{"compound": "BaPt5Si2", "space_group": "Immm", "method": "r²SCAN", "crystal density [g/cm³]": 13.66, "energy above the convex hull of competing phases [meV atom⁻¹]": 47, "cohesive energy per atom [eV atom⁻¹]": 5.79, "Fermi-level density of states [per eV per atom]": 0.37}
{"compound": "full-Heusler Ba2AuSb", "system": "electrons in the conduction band", "method": "HSE06 with spin–orbit coupling", "peak τ-scaled power factor σS²/τ at 300 K [×10¹⁰ W/(m K² s)]": 20, "peak τ-scaled power factor σS²/τ at 600 K [×10¹⁰ W/(m K² s)]": 53, "peak τ-scaled power factor σS²/τ at 900 K [×10¹⁰ W/(m K² s)]": 83}
{"compound": "cubic Hg3Se2Cl2", "space_group": "I213", "system": "antisite chlorine on the selenium sublattice (Cl_Se)", "method": "r2SCAN+rVV10 with HSE06 band edges", "transition level ε(+/-) measured from the VBM [eV]": 2.10, "transition level ε(+/-) measured down from the CBM [eV]": 0.79}
{"compound": "rhombohedral LaAlO3", "space_group": "R-3c", "system": "gap: HSE06, wavelength: 589, thickness: 500", "measured": "electronic permittivity = 4.51 (perovskite, single crystal, FTIR reflectivity with factorized TO-LO fit)", "method": "r2SCAN with independent particles and HSE06's gap", "spread of the absorption onset energy E_onset between polarisations [eV]": 0.08, "absorption coefficient at 589 nm [per μm]": 0.00, "photovoltaic efficiency limit for an absorber thickness of 500 nm [%]": 0.0, "electronic contribution to the relative permittivity at the independent-particle level": 4.07, "Abbe's number": 47.4}
{"compound": "orthorhombic BaMgH4", "space_group": "Cmcm", "system": "electrons in the conduction band", "method": "r2SCAN with spin–orbit coupling", "thermopower at 300 K for a doping level of 1e+18 cm⁻³ [μV K⁻¹]": -525, "thermopower at 300 K for a doping level of 1e+19 cm⁻³ [μV K⁻¹]": -328, "thermopower at 300 K for a doping level of 1e+20 cm⁻³ [μV K⁻¹]": -151, "thermopower at 300 K for a doping level of 1e+21 cm⁻³ [μV K⁻¹]": -62}
{"compound": "CaCuO2", "space_group": "P4/mmm", "method": "r²SCAN", "net spin moment [Bohr magnetons per atom]": 0.00}
{"compound": "AgMgAlF6", "space_group": "P-31c", "system": "(10-10) surface, ending in Mg (out of MgAl) over 2 F, 2 F, Al (out of MgAl) and 2 F", "method": "r²SCAN", "theoretical surface band gap [eV]": 3.27}
{"compound": "orthorhombic Sr7Ge2S6", "space_group": "Fmm2", "method": "r²SCAN", "incompressibility [GPa]": 39}
{"compound": "tetragonal CdGeN2", "space_group": "I-42d", "method": "r²SCAN", "ion-clamped dielectric constant": 6.28, "ionic contribution to the dielectric constant": 5.42, "n": 2.51, "optical birefringence": 0.021, "sub-gap reflectivity R": 0.185, "high-frequency polarizability α∞ [Å³ per formula unit]": 7.95}
{"compound": "tetragonal AgCuAl2S4", "space_group": "I-42m", "method": "r²SCAN", "atomic volume [Å³ per atom]": 19.7}
{"compound": "melt-quenched amorphous Si55H45 (at.%, 2.042 g/cm3)", "method": "r2SCAN+rVV10", "remark": "a learned potential made the glass", "constant-volume specific heat (harmonic approximation, 500 K) [J/(g K)]": 1.16, "constant-volume specific heat (harmonic approximation, 600 K) [J/(g K)]": 1.23}
{"compound": "Pb2MgSnS4", "space_group": "Pmm2", "method": "SevenNet-0 (machine-learned potential)", "formation energy [eV atom⁻¹]": -0.68}